Computed values

## tetragonal SrPtAs [I4<sub>1</sub>md, No. 109]
r²SCAN results
nearest-neighbour Pt–As distance: 2.48 angstrom
nearest-neighbour Sr–Pt distance: 3.28 angstrom

## monoclinic CaGe<sub>4</sub>O<sub>9</sub> [C2, No. 5], biaxially strained by -1% in the (010) plane
r²SCAN results
volume per atom: 12 Å³/atom

## cubic NaAg<sub>3</sub>HfSe<sub>4</sub> [P-43m, No. 215]
r²SCAN results
electron band mass: 0.29 m_e

## monoclinic In<sub>8</sub>SnPb [C2/m, No. 12]
rev-vdW-DF2 results
remark: doubtful: it includes the strain energy of another functional's geometry
ΔH<sub>mix</sub> relative to In<sub>4</sub>Sn (C2/m) and In<sub>4</sub>Pb (C2/m): 1.115 meV atom⁻¹

## CuPtO2 [Pmna], temperature: 300, mass of: Pt, mass: 55.9
Boltzmann equation in r²SCAN+rVV10, with Pt's mass set to 55.9 results
remark: without scattering by spins
b-axis lattice thermal conductivity at 300 K (BTE, r2SCAN) with the atomic mass of one element changed: 45.50 W/m·K
c-axis lattice thermal conductivity at 300 K from the Boltzmann transport equation in r2SCAN with the atomic mass of one element altered: 48.88 W/m·K

## hexagonal La<sub>5</sub>Ge<sub>3</sub>S [P6<sub>3</sub>/mcm, No. 193]
r²SCAN results
La 5d contribution to N(E<sub>F</sub>) in states per eV per La atom: 0.76
La 4f contribution to N(E<sub>F</sub>) in states per eV per La atom: 0.061
Ge 4s contribution to N(E<sub>F</sub>) in states per eV per Ge atom: 0.007
Ge 4p contribution to N(E<sub>F</sub>) in states per eV per Ge atom: 0.11
S 3p contribution to N(E<sub>F</sub>) in states per eV per S atom: 0.031

## orthorhombic ordered Mg<sub>0.25</sub>Cd<sub>0.5</sub>Zn<sub>0.25</sub>O [Imma, No. 74], holmium-for-cadmium substitution (HoCd), crystallographic site 4d, (x, y, z) = (0.25, 0.25, 0.75)
r²SCAN with HSE06 band edges results
remark: further charges may be stable; 4f levels left out
(+/0) level relative to the valence band maximum: 1.92 eV
(+/0) level's depth below the conduction band minimum: 0.01 eV

## beta-Li<sub>3</sub>TaO<sub>4</sub> [C2/c, No. 15], selenium-for-oxygen substitution (SeO) (site 4 of 4), 1 in every 16 substituted
LDA results
computed maximum bandgap in the neighbourhood of the Fermi energy: 2.529 eV
computed ε(lowest unoccupied) − ε(highest occupied): 2.529 eV
expt.: undoped Li3TaO4 (C2/c): smallest direct gap 4.85 eV (diffuse reflectance)

## Ti4N3 [I4/mmm]
HSE06 results
DOS within ~0.4 eV of E<sub>F</sub>: 0.397 states/eV per atom

## Zr2CrIr2CuAl2 [P-4m2]
r²SCAN results
unscreened free-electron (Drude) plasma energy: 2.78 eV
minimum Drude plasma frequency over polarization directions: 2.11 eV
ħω of the lowest plasmon: 17.91 eV
solar absorptance α<sub>s</sub> (opaque): 52 %
T<sub>lum</sub> (film thickness 10 nm): 24 %
hyperbolic window width: 0.00 eV

## triclinic K<sub>2</sub>Zn(H<sub>2</sub>P<sub>2</sub>O<sub>7</sub>)<sub>2</sub>·2H<sub>2</sub>O [P-1, No. 2]
r²SCAN results
DOS effective mass m<sub>d</sub>* of the conduction band: 0.52 m_e
N<sub>c</sub> at 300 K: 9.4e+18 cm^-3
energy separation to the next conduction band: 2.27 eV
hole eff. mass: 9.3 m_e
effective hole mass for density of states calculations: 8.5 m_e
effective density of states in the valence band at 300 K: 6.2e+20 cm^-3

## monoclinic Y<sub>2</sub>HfTaN<sub>4</sub> [P2/m, No. 10]
r²SCAN results
volume per atom: 12 Å³/atom

## iron (110)/baddeleyite-structured zirconia (111) interface
r²SCAN+rVV10 with HSE06 band edges results
n-type Schottky barrier: 1.15 eV

## skutterudite CoSb<sub>3</sub>
r²SCAN-L results
volume per atom: 24 Å³/atom
expt.: volume 23.69 Å³/atom (diffraction)

## tetragonal MgScNO [P4/mmm, No. 123], at p = 12 GPa
TM results
computed band gap: 0.9 eV

## orthorhombic W<sub>3</sub>VCN [Imm2, No. 44], biaxially strained by -3% in the (010) plane
r²SCAN results
lowest optical-branch frequency at the BZ center (negative for an imaginary mode): 117.4 1/cm

## monoclinic FeNpO<sub>4</sub> [P2<sub>1</sub>/c, No. 14]
r²SCAN+U results
net magnetization: 0.0 μB per atom

## cubic Li<sub>4</sub>HF<sub>3</sub> [Pm-3m, No. 221]
HSE06 results
computed band gap: 8.6 eV

## NbO2 [P2/c]
r²SCAN + spin-orbit coupling results
remark: The undoped crystal's own electrons and holes change the coefficient by 10 μV/K or more up to 10²¹ per cm³ at 300 K, up to 10²¹ at 600 K and up to 10²¹ at 900 K, and the second set's often at heavier doping and lower temperature too. Those values, of which some even have their sign reversed, hang on the overlap, and on giving electrons and holes the same relaxation time. r2SCAN can close a real gap
undoped thermopower S at 300 K with relaxation time inversely proportional to the DOS: 16 μV K⁻¹
undoped thermopower S at 600 K with relaxation time inversely proportional to the DOS: 22 μV K⁻¹
undoped thermopower S at 900 K with relaxation time inversely proportional to the DOS: 21 μV K⁻¹

## monoclinic LaGaTe<sub>2</sub> [P2<sub>1</sub>/m, No. 11], bromine-for-tellurium substitution (BrTe), 2e site (0.7, 0.25, 0.42)
HSE06 results
(+/0) level relative to the valence band maximum: 1.52 eV
(+/0) level's depth below the conduction band minimum: 0.00 eV

## tetragonal Sr<sub>2</sub>Pd<sub>2</sub>Pt<sub>2</sub>P<sub>3</sub> [I-4m2, No. 119]
r²SCAN results
CIE L*: 72
a* value: 3
yellowness (b*): 3
CIE 1976 a,b chroma: 4

## monoclinic NiFe<sub>2</sub>(PO<sub>4</sub>)<sub>2</sub> [P2<sub>1</sub>/c, No. 14]
r²SCAN+U results
separation of the two highest valence bands in the VBM spin channel: 0.00 eV
energy distance to the opposite-spin VBM: 0.02 eV

## cubic Ge2 Mg1 Mn1 Ni4 [Fd3̄m]
r²SCAN results
α<sub>V</sub>/3 at 300 K (r2SCAN, full QHA): 19.8 ppm/K
absolute ratio of negative- to positive-Grüneisen mode contributions to thermal expansion at 300 K, calculated with r²SCAN: 0.00 %

## monoclinic ordered Rb<sub>0.5</sub>Li<sub>0.5</sub>F [C2/c, No. 15], (110) surface, LiF-terminated, with RbF beneath, from the bulk band edges
HSE06 results
surface ionization potential: 8.8 eV